With r2SCAN, we obtain for monoclinic La3CuGe (C2/m, #12) a quadrupole coupling size (Ge) of 11.9 MHz and a highest NQR line (Ge) of 1.94 MHz.

With HSE06, we obtain for monoclinic Bi3AsSe3 (P21/m, #11) a calculated least direct gap of 0.71 eV and a calculated band gap with spin-orbit coupling of 0.00 eV.

Calculations on cubic copper(I) nitride with vdW-DF3-opt2 yield a volume of 13.8 Å³ per atom. Experiment gives it a volume of 13.87 Å³/atom (diffraction).

With r2SCAN+rVV10, we obtain for amorphous Ge44Si21Te23Se12 (remark: a learned potential made the glass; its conductivities tend to be high) a Cahill-Pohl minimum thermal conductivity at 300 K of 0.45 W/(m K), a Cahill-Pohl minimum thermal conductivity at high temperature of 0.46 W/(m K), a longitudinal speed of sound of 3.46 km/s and a transverse speed of sound of 1.99 km/s.

With r2SCAN+D4, we obtain for trigonal CaMg2P2O8 (P-3, #147) a static dielectric constant of 6.9.

With r2SCAN, we obtain for tetragonal ordered In0.2Al0.8P (I-4, #82) a formation energy of -0.67 eV per atom.

Calculations on tetragonal Ag2MgSiS4 (I-42m, #121) with r2SCANh yield a volume of 21.7 Å³ per atom.

With r2SCAN+U, we obtain for monoclinic Ni2Mn3O8 (C2/m, #12) a hole mass (along b) of 1.4 m_e, a hole mass (at 7° from [101]) of 1.6 m_e and a hole mass (at 28° from [10−1]) of 5.2 m_e.

With r2SCAN, we obtain for MgTiN2 (Pnma) a quadrupole coupling size (Ti) of 11.2 MHz and a highest NQR line (Ti) of 2.32 MHz.

With HSE06, we obtain for monoclinic Cs2LaPu3O12 (C2/m, #12) a calculated band gap of 2.48 eV.

With r2SCAN and PBEsol+U, we obtain for AgAlCr4S8 (F-43m) a largest longitudinal e of 0.14 C/m², a largest longitudinal d of 1.6 pC/N, a largest shear d of 2.8 pC/N, a size of hydrostatic d of 0.0 pC/N, a largest longitudinal g of 14.9 mV m/N and a largest thickness coupling k2 of 0.1 %.

With r2SCAN+rVV10, we obtain for TiNi5Cu2 (I4/mmm) a volume of 11.0 Å³ per atom.

With r2SCAN, we obtain for tetragonal Cu3Ag4(1 1 0) (I4/mmm, #139) a surface energy of 1.18 J/m².

Calculations on monoclinic Mg2TeO5 (C2/c, #15) with r2SCAN yield a shear modulus of 75 GPa and a Young's modulus of 190 GPa.

With LDA, we obtain for tetragonal SrCuIn2Sn (I4mm, #107) a volume of 23.5 Å³ per atom.

Calculations on monoclinic Na4Y2ScInS8 (C2/m, #12) (+2% biaxial strain in the (100) plane) with PBEsol yield an onset of strong absorption (10 per μm) of 2.542 eV, a reflectance at 589 nm of 24.05 %, a refractive index at 589 nm of 2.921, an extinction coefficient at 589 nm of 0.090, a refractive index at 193 nm of 2.011 and an extinction coefficient at 193 nm of 1.740.

Calculations on hexagonal Rb2TcH9 (P-62m, #189) with r2SCAN yield an energy above hull of 0.0 meV/atom, a cohesive energy of 2.67 eV/atom and a density of 2.81 g/cm³.

Calculations on rhombohedral BaMg2AgAu4 (R-3m, #166) with r2SCAN yield a quadrupole coupling size (Mg) of 7.99 MHz, a highest NQR line (Mg) of 2.40 MHz, a field gradient Vzz (Ag) of 1.02 ×10²¹ V/m² and a field gradient's asymmetry (Ag) of 0.00.

With HSE06 with spin–orbit coupling, we obtain for Cu2HgSnS4 (Pmn21) a undoped Seebeck coefficient (a, 600 K) of -467 μV/K, a undoped Seebeck coefficient (a, 900 K) of -295 μV/K, a undoped Seebeck coefficient (b, 600 K) of -441 μV/K, a undoped Seebeck coefficient (b, 900 K) of -308 μV/K, a undoped Seebeck coefficient (c, 600 K) of -529 μV/K and a undoped Seebeck coefficient (c, 900 K) of -339 μV/K.

Calculations on hexagonal PrPdSb (P63/mmc, #194) with r2SCAN yield a mean interband ε2 from 800 to 2500 nm of 15.

Calculations on rock-salt zirconium monocarbide with r2SCAN yield a superconducting temperature at other mu star (0.10) of 0.00 K and a superconducting temperature at other mu star (0.16) of 0.00 K.

With r2SCAN, we obtain for orthorhombic Ca2RhIrGe2 (Ibam, #72) a mean Bader basin volume (Ca) of 14.8 Å³, a mean Bader basin volume (Rh) of 19.0 Å³, a mean Bader basin volume (Ir) of 21.4 Å³ and a mean Bader basin volume (Ge) of 25.6 Å³.

Calculations on rhombohedral ordered Hg0.2Cd0.8S(11-20) (R3m, #160) (HgCd4S5-terminated, with HgCd4S5 beneath, from the bulk band edges) with HSE06 yield a surface electron affinity of 4.87 eV.

With r2SCAN, we obtain for the (0001) surface of YNi6Si4 (P-6m2) (ending in Ni3Si3 over YNi3Si and, on the other side, ending in YNi3Si over Ni3Si3) a mean surface energy of 2.00 J/m² and a mean tensile surface stress averaged over directions of 2.4 N/m.

With r2SCAN+U shifted to the HSE06 gap, we obtain for tetragonal Sr3MnSnO7 (I4mm, #107) a refractive index at long wavelengths of 2.14, an electronic permittivity of 4.59, a refractive index at 589 nm of 2.44, a birefringence at long wavelengths of 0.079, a birefringence at 589 nm of 0.377 and an onset of direct absorption at 1 per μm of 2.15 eV.

Calculations on monoclinic Zn2GeSiN4 (P21, #4) with r2SCAN yield a mean on site force constant (Zn) of 165 N/m, a mean on site force constant (Ge) of 468 N/m, a mean on site force constant (Si) of 531 N/m and a mean on site force constant (N) of 345 N/m.

With r2SCAN, we obtain for trigonal Sc2Be4C5 (P-3m1, #164) (no spin) a formation energy of -0.30 eV per atom.

With r2SCAN, we obtain for Ca2Au2GaAl3 (Cm) a permittivity at 633 nm (ε1) of 0.67 and a permittivity at 633 nm (ε2) of 24.

Calculations on monoclinic La6Ga2C (P21/c, #14) with r2SCAN yield an electrons per atom (filled shells, La 5d) of 2.1, a band centre from the Fermi level (filled shells, La 5d) of -1.39 eV, an electrons per atom (filled shells, La 4f) of 0.1, a band centre from the Fermi level (filled shells, La 4f) of -1.11 eV, an electrons per atom (filled shells, Ga 4s) of 1.2 and a band centre from the Fermi level (filled shells, Ga 4s) of -5.71 eV.

Calculations on triclinic Fe2V3Sb(PO4)6 (P1, #1) with r2SCAN+U yield a shear modulus of 56.8 GPa, a Young's modulus of 150 GPa, a Poisson ratio of 0.32, a density of 3.58 g/cm³, a hydrostatic bulk modulus of 140 GPa and a universal anisotropy index of 0.12.

With HSE06, we obtain for alpha-cobalt(II) pyrophosphate a formation energy of -2.11 eV per atom.

Calculations on monoclinic Ca2PuI6 (C2/m, #12) with r2SCAN+rVV10 yield a nearest neighbours (Ca–I) of 3.13 Å and a nearest neighbours (Pu–I) of 3.20 Å.